We ran rev-vdW-DF2 on face-centered cubic technetium and found that its bulk modulus is 309 GPa. Measurements on Tc (P63/mmc) find a bulk modulus of 288 GPa (X-ray diffraction in a diamond anvil cell to 67 GPa).